In the lab, Cu3Mg(OH)6Cl2 (P-3m1) shows a volume of 10.88 Å³/atom (293 K, diffraction). We ran r2SCAN+rVV10 on trigonal Cu3Mg(OH)6Cl2 (P-3m1, no. 164) and found that its volume per atom is 10.6 Å3/atom.